Simulation summary

Formula; Space group; System; measured; Functional; Result
indium monotelluride; -; ultrathin sheet, bilayer, one layer rotated by 180°, Te directly above Te; -; PBE+D3(BJ); bilayer binding energy 0.176 J/m²
tetragonal Al3BaSi; No. 107; -; -; r2SCAN; electrical resistivity of a square nanowire 8 nm wide at room temperature (r2SCAN) 36.8 uOhm cm
K2PdP2; Cmcm; no spin; -; r2SCAN; formation energy -0.42 eV atom⁻¹
rock-salt hafnium monoboride; -; -; HfB (phase not stated): formation enthalpy -47 kcal/mol (298 K); PBEsol; formation energy -0.42 eV atom⁻¹
tetragonal divanadium hydride; No. 134; element: H; -; PET-MAD, harmonic (on a structure that the potential relaxed and DFT didn't); "frequency of the softest zone-centre optic mode with a machine-learning interatomic potential (negative when imaginary) 171 cm^-1; highest Γ-point phonon frequency without LO-TO splitting (machine-learning potential) 1612 cm^-1; MLIP-predicted frequency of the softest cell-doubling mode (negative for an unstable mode) 94 cm^-1; wavenumber of the largest imaginary mode from a machine-learned force field (written as negative, 0 if absent) 0 cm^-1; highest phonon wavenumber calculated with a machine-learning force field 1639 cm^-1; mean phonon frequency ⟨ω⟩ (MLIP) 620 cm^-1"
monoclinic PoSeS; No. 8; -; -; r²SCAN+D4; "crystal density 6.21 g/cm³; energy relative to competing phases 79 meV atom⁻¹"
CoO2; R-3m; -; -; r²SCAN+U; formation energy -0.83 eV atom⁻¹
BaFe2TeSe2; Pm; -; -; r²SCAN linear response; θCW (linear response) 391 K
zircon-type hafnium silicate; -; -; -; optB86b-vdW; calculated lowest direct bandgap 5.824 eV
trigonal Ga2PAs; No. 156; -; -; GFN1-xTB (tight binding); minimum optical phonon frequency ω_min at the Γ point (imaginary modes negative) 59.23 cm^-1
tetragonal Zn2PCl; No. 115; -; -; r²SCAN+rVV10; average volume per atom 21.3 Å^3/atom
monoclinic vanadium(V) oxide; No. 12; -; V2O5 (Pmmn): smallest direct gap 2.3 eV (powder, diffuse reflectance); HSE06; calculated minimum direct energy gap 3.75 eV